First-principles data

PET-OMAD-S+D3(BJ) (machine-learned potential) gives PbF4 (C2/c) a cell volume per atom of 12.7 Å³ per atom. Experiment gives PbF4 (I4/mmm) a volume of 14.48 Å³/atom (diffraction).
WC predicts that rock-salt NaCl (Fm-3m) (+0.8% biaxial strain in the (110) plane) has a cell volume per atom of 22.3 Å³ per atom. Experiment gives unstrained NaCl (Fm-3m) a volume of 22.19 Å³/atom (diffraction).